We ran a learned potential, harmonic, at constant volume, on a structure that the potential relaxed and DFT didn't on ZrY<sub>2</sub>H<sub>8</sub> in No. 166 and found that its constant-volume heat capacity C<sub>V</sub> at 298 K (MLIP, harmonic approximation) is 111 J/(mol K).

We ran r2SCAN, harmonic, at constant volume on CsCu4S3 in P4/mmm (element: Cu) and found that its constant-volume heat capacity at 298 K (r2SCAN, harmonic approximation) is 188.8 J/(mol K).

Experimentally, GaLiTe2 (I-42d) has a linear thermal expansion coefficient of 9.8 10⁻⁶/K (chalcopyrite, 303 to 563 K, variable-temperature powder XRD). We ran PET-OMAD-S (machine-learned potential) on chalcopyrite GaLiTe<sub>2</sub> and found that its lowest ω<sub>opt</sub>(Γ) (< 0 if imaginary) is 42.22 cm^-1, its α<sub>V</sub>/3 (300 K) is 16.65 ×10⁻⁶ K⁻¹, its Grüneisen parameter at 300 K is 1.053, its C<sub>p</sub> at 300 K is 94.40 J/(mol K) and its S at 298.15 K is 154.08 J/(mol K).

We ran PBEsol, quasi-harmonic to first order, at constant pressure on ZrAs in No. 225 and found that its molar heat capacity C<sub>p</sub> at 300 K using the PBEsol functional is 48.6 J/(mol K).

We ran r2SCAN, harmonic, at constant volume on RuSb2Te in P21/c (element: Sb) and found that its constant-volume heat capacity at 298 K (r2SCAN, harmonic approximation) is 94.8 J/(mol K).

When YKS<sub>2</sub> in No. 166 is calculated with PET-OMAD-S (machine-learned potential), the lowest ω<sub>opt</sub>(Γ) (< 0 if imaginary) is 102.5 cm^-1, the α<sub>V</sub>/3 (300 K) is 16.46 ×10⁻⁶ K⁻¹, the linear thermal expansion coefficient perpendicular to the c axis at 300 K is 14.92 ×10⁻⁶ K⁻¹, the CTE ∥ c at 300 K is 19.53 ×10⁻⁶ K⁻¹, the Grüneisen parameter at 300 K is 1.403 and the C<sub>p</sub> at 300 K is 95.48 J/(mol K).

When BaRu2Sb2 in I4/mmm (element: Sb) is calculated with r2SCAN+rVV10, harmonic, the band-edge frequency ratio f<sub>upper</sub>/f<sub>lower</sub> of the first phononic bandgap calculated with r2SCAN (1 if no gap exists) is 1, the E<sub>ZPE</sub> (r2SCAN) is 27.1 meV/atom, the r2SCAN vibrational entropy at 298 K is 188.5 J/(mol K), the Sb phonon band center from r2SCAN is 153 cm^-1, the r²SCAN average force constant of antimony is 201 N/m and the one-dimensional root-mean-square displacement of antimony at 0 K from r2SCAN is 0.0351 angstrom.

We ran PBEsol on Hf3TiN4 in P4/mmm and found that its lowest ω<sub>opt</sub>(Γ) (< 0 if imaginary) is 105.2 cm^-1, its α<sub>V</sub>/3 (300 K) is 6.418 ×10⁻⁶ K⁻¹, its linear thermal expansion coefficient perpendicular to the c axis at 300 K is 6.992 ×10⁻⁶ K⁻¹, its CTE ∥ c at 300 K is 5.269 ×10⁻⁶ K⁻¹, its Grüneisen parameter at 300 K is 1.840 and its C<sub>p</sub> at 300 K is 159.20 J/(mol K).

Experiment gives Au (Fm-3m) a heat capacity of 25.4 J/(mol K) (298.15 K, evaluated compilation). Experiment gives Au (fcc, Fm-3m) a linear thermal expansion coefficient of 14.16 10⁻⁶/K (273 to 373 K), a Grüneisen parameter of 3.04 and a standard entropy of 47.4 J/(mol K) (298 K). We ran PBEsol on 4H-Au in P63/mmc and found that its lowest ω<sub>opt</sub>(Γ) (< 0 if imaginary) is 29.33 cm^-1, its α<sub>V</sub>/3 (300 K) is 14.43 ×10⁻⁶ K⁻¹, its Grüneisen parameter at 300 K is 3.159, its C<sub>p</sub> at 300 K is 25.74 J/(mol K) and its S at 298.15 K is 47.88 J/(mol K).

Experimentally, CrSi2 (P6222) has a linear thermal expansion coefficient of 13 10⁻⁶/K (hexagonal), a linear thermal expansion coefficient of 9.2 10⁻⁶/K (in the basal plane, 293 to 873 K), a linear thermal expansion coefficient of 7.4 10⁻⁶/K (along c, 293 to 873 K), a Grüneisen parameter of 2 (295 K, approximate) and a heat capacity of 63.58 J/(mol K) (298.15 K). We ran PBEsol on hexagonal CrSi<sub>2</sub> and found that its lowest ω<sub>opt</sub>(Γ) (< 0 if imaginary) is 205.2 cm^-1, its α<sub>V</sub>/3 (300 K) is 7.534 ×10⁻⁶ K⁻¹, its linear thermal expansion coefficient perpendicular to the c axis at 300 K is 8.136 ×10⁻⁶ K⁻¹, its CTE ∥ c at 300 K is 6.331 ×10⁻⁶ K⁻¹, its Grüneisen parameter at 300 K is 1.646 and its C<sub>p</sub> at 300 K is 61.38 J/(mol K).

When AuNdSb in No. 194 is calculated with r2SCAN, harmonic, at constant volume, the constant-volume heat capacity at 298 K (r2SCAN, harmonic approximation) is 73.2 J/(mol K).

We ran r2SCAN, harmonic on SnNi<sub>2</sub>Y<sub>2</sub> in No. 127 and found that its band-edge frequency ratio f<sub>upper</sub>/f<sub>lower</sub> of the first phononic bandgap calculated with r2SCAN (1 if no gap exists) is 1.07, its E<sub>ZPE</sub> (r2SCAN) is 23.0 meV/atom and its r2SCAN vibrational entropy at 298 K is 198.0 J/(mol K).

In the lab, AlF3 (R-3c) shows a heat capacity of 75.122 J/(mol K) (298.15 K) and a standard entropy of 66.44 J/(mol K) (298 K). We ran PET-OMAD-S (machine-learned potential) on α-AlF3 in R-3c and found that its α<sub>V</sub>/3 (300 K) is 22.73 ×10⁻⁶ K⁻¹, its linear thermal expansion coefficient perpendicular to the c axis at 300 K is 32.67 ×10⁻⁶ K⁻¹, its CTE ∥ c at 300 K is 2.848 ×10⁻⁶ K⁻¹, its Grüneisen parameter at 300 K is 0.737, its C<sub>p</sub> at 300 K is 76.60 J/(mol K) and its S at 298.15 K is 70.12 J/(mol K).

When SnMg<sub>8</sub>Si<sub>3</sub> in No. 221 is calculated with PET-OMAD-S (machine-learned potential), the α<sub>V</sub>/3 (300 K) is 15.76 ×10⁻⁶ K⁻¹, the Grüneisen parameter at 300 K is 1.383, the C<sub>p</sub> at 300 K is 279.8 J/(mol K) and the S at 298.15 K is 339.1 J/(mol K).

When AlCoSi in No. 62 is calculated with a learned potential, harmonic, on a structure that the potential relaxed and DFT didn't, the upper edge divided by lower edge of the lowest-frequency gap in the phonon spectrum computed with a machine-learning force field (1 without a gap) is 1.03, the vibrational zero-point energy calculated with a machine learning force field is 53.4 meV/atom and the vibrational entropy at 298 K from a machine-learning potential is 62.4 J/(mol K).

We ran PBEsol on InNaCs<sub>2</sub>F<sub>6</sub> in No. 225 and found that its lowest ω<sub>opt</sub>(Γ) (< 0 if imaginary) is 70.66 cm^-1, its α<sub>V</sub>/3 (300 K) is 30.51 ×10⁻⁶ K⁻¹, its Grüneisen parameter at 300 K is 1.638, its C<sub>p</sub> at 300 K is 238.2 J/(mol K) and its S at 298.15 K is 338.0 J/(mol K).

Experiment gives InTe (I4/mcm) a heat capacity of 50.68 J/(mol K) (298.15 K, adiabatic calorimetry) and a standard entropy of 105.7 J/(mol K) (298 K). When InTe in No. 225 is calculated with PBEsol, the α<sub>V</sub>/3 (300 K) is 19.93 ×10⁻⁶ K⁻¹, the Grüneisen parameter at 300 K is 2.053, the C<sub>p</sub> at 300 K is 51.62 J/(mol K) and the S at 298.15 K is 99.88 J/(mol K).

We ran r2SCAN+rVV10, harmonic on Bi<sub>2</sub>LaO<sub>3</sub> in No. 164 and found that its band-edge frequency ratio f<sub>upper</sub>/f<sub>lower</sub> of the first phononic bandgap calculated with r2SCAN (1 if no gap exists) is 1.14, its E<sub>ZPE</sub> (r2SCAN) is 41.1 meV/atom and its r2SCAN vibrational entropy at 298 K is 193.8 J/(mol K).

We ran PET-OMAD-S (machine-learned potential) on matlockite-type BaFCl in P4/nmm and found that its S at 298.15 K is 108.99 J/(mol K).

When Sr<sub>2</sub>Sb in No. 139 is calculated with r2SCAN, harmonic, at constant volume, the constant-volume heat capacity at 298 K (r2SCAN, harmonic approximation) is 73.5 J/(mol K).

We ran a learned potential, harmonic, at constant volume, on a structure that the potential relaxed and DFT didn't on Ir<sub>2</sub>NaSi<sub>2</sub> in No. 139 and found that its constant-volume heat capacity C<sub>V</sub> at 298 K (MLIP, harmonic approximation) is 109.5 J/(mol K).

In the lab, MoB2 (phase not stated) shows a Sommerfeld coefficient of 3.39 mJ/(mol K²). We ran r2SCAN with the coupling to phonons on rhombohedral MoB<sub>2</sub> and found that its electronic specific heat coefficient γ calculated with r2SCAN is 3.00 mJ/(mol K²).

When MgHfZr in P4/nmm is calculated with r2SCAN, quasi-harmonic to first order, at constant pressure, with the electrons' part, if any, the C<sub>P</sub> (r²SCAN, T = 300 K) is 74.4 J/(mol K).

In the lab, ZnSe (F-43m) shows a linear thermal expansion coefficient of 7 10⁻⁶/K (300 K), a Grüneisen parameter of 0.75 (high-temperature value, thermal expansion), a heat capacity of 49 J/(mol K) (polycrystal, CVD) and a standard entropy of 71.1 J/(mol K) (cubic, 298 K). We ran PBEsol on sphalerite ZnSe and found that its α<sub>V</sub>/3 (300 K) is 7.316 ×10⁻⁶ K⁻¹, its Grüneisen parameter at 300 K is 0.821, its C<sub>p</sub> at 300 K is 47.54 J/(mol K) and its S at 298.15 K is 72.32 J/(mol K).

In the lab, ScPO4 (I41/amd) shows a linear thermal expansion coefficient of 5.5 10⁻⁶/K (zircon, 293 to 1473 K, average over axes, high-temperature XRD), a linear thermal expansion coefficient of 8.4 10⁻⁶/K (zircon, along c, 293 to 1473 K, high-temperature XRD) and a heat capacity of 93.05 J/(mol K) (298 K). We ran PET-OMAD-S (machine-learned potential) on zircon-type ScPO<sub>4</sub> in No. 141 and found that its lowest ω<sub>opt</sub>(Γ) (< 0 if imaginary) is 119.1 cm^-1, its α<sub>V</sub>/3 (300 K) is 5.139 ×10⁻⁶ K⁻¹, its linear thermal expansion coefficient perpendicular to the c axis at 300 K is 4.429 ×10⁻⁶ K⁻¹, its CTE ∥ c at 300 K is 6.561 ×10⁻⁶ K⁻¹, its Grüneisen parameter at 300 K is 0.896 and its C<sub>p</sub> at 300 K is 99.00 J/(mol K).

We ran PET-OMAD-S (machine-learned potential) on ZnNaAs in No. 129 and found that its S at 298.15 K is 112.20 J/(mol K).

We ran PET-OMAD-S (machine-learned potential) on Al<sub>2</sub>CuAg in No. 10 and found that its lowest ω<sub>opt</sub>(Γ) (< 0 if imaginary) is 71.31 cm^-1, its α<sub>V</sub>/3 (300 K) is 21.50 ×10⁻⁶ K⁻¹, its Grüneisen parameter at 300 K is 2.766, its C<sub>p</sub> at 300 K is 97.56 J/(mol K) and its S at 298.15 K is 127.56 J/(mol K).

When PtS (cooperite (B17), P42/mmc) at ambient pressure is measured, the heat capacity is 43.4 J/(mol K) (298 K). When PtS (cooperite, P42/mmc) at ambient pressure is measured, the standard entropy is 13.16 cal/(mol K) (298.15 K). When PtS in P42/mmc (at 7.5 GPa) is calculated with PBEsol, the lowest ω<sub>opt</sub>(Γ) (< 0 if imaginary) is 108.5 cm^-1, the α<sub>V</sub>/3 (300 K) is 1.895 ×10⁻⁶ K⁻¹, the CTE ∥ c at 300 K is 4.643 ×10⁻⁶ K⁻¹, the Grüneisen parameter at 300 K is 0.463, the C<sub>p</sub> at 300 K is 42.38 J/(mol K) and the S at 298.15 K is 54.90 J/(mol K).

When KBr (Fm-3m) is measured, the linear thermal expansion coefficient is 43 10⁻⁶/K (cubic, single crystal), the Grüneisen parameter is 1.49 (high-temperature limit, thermal expansion data), the heat capacity is 52.3 J/(mol K) (298 K) and the standard entropy is 95.9 J/(mol K) (cubic, 298 K). We ran PET-OMAD-S (machine-learned potential) on rock salt KBr in No. 225 and found that its α<sub>V</sub>/3 (300 K) is 42.17 ×10⁻⁶ K⁻¹, its Grüneisen parameter at 300 K is 1.628, its C<sub>p</sub> at 300 K is 52.12 J/(mol K) and its S at 298.15 K is 97.70 J/(mol K).

Experimentally, InAs (F-43m) has a linear thermal expansion coefficient of 4.52 10⁻⁶/K (300 K) and a Grüneisen parameter of 0.54 (298 K). Experimentally, InAs (sphalerite, F-43m) has a heat capacity of 47.8 J/(mol K) (298.2 K). Experimentally, InAs (zincblende, F-43m) has a linear thermal expansion coefficient of 5.3 10⁻⁶/K and a linear thermal expansion coefficient of 5.19 10⁻⁶/K. We ran PBEsol on wurtzite InAs and found that its lowest ω<sub>opt</sub>(Γ) (< 0 if imaginary) is 36.73 cm^-1, its α<sub>V</sub>/3 (300 K) is 4.786 ×10⁻⁶ K⁻¹, its linear thermal expansion coefficient perpendicular to the c axis at 300 K is 4.602 ×10⁻⁶ K⁻¹, its CTE ∥ c at 300 K is 5.154 ×10⁻⁶ K⁻¹, its Grüneisen parameter at 300 K is 0.568 and its C<sub>p</sub> at 300 K is 47.70 J/(mol K).

We ran a learned potential, quasi-harmonic to first order, at constant pressure, on a structure that the potential relaxed and DFT didn't on Cs<sub>4</sub>I<sub>3</sub>Cl in No. 123 and found that its heat capacity at constant pressure at 300 K by a learned potential is 214.4 J/(mol K).

When GaP0.5As0.5 (alloy, F-43m) is measured, the linear thermal expansion coefficient is 5.91 10⁻⁶/K (lattice constant measurements). We ran PBEsol on Ga<sub>2</sub>PAs in No. 156 and found that its lowest ω<sub>opt</sub>(Γ) (< 0 if imaginary) is 63.79 cm^-1, its α<sub>V</sub>/3 (300 K) is 5.355 ×10⁻⁶ K⁻¹, its linear thermal expansion coefficient perpendicular to the c axis at 300 K is 5.246 ×10⁻⁶ K⁻¹, its CTE ∥ c at 300 K is 5.573 ×10⁻⁶ K⁻¹, its Grüneisen parameter at 300 K is 0.696 and its C<sub>p</sub> at 300 K is 90.64 J/(mol K).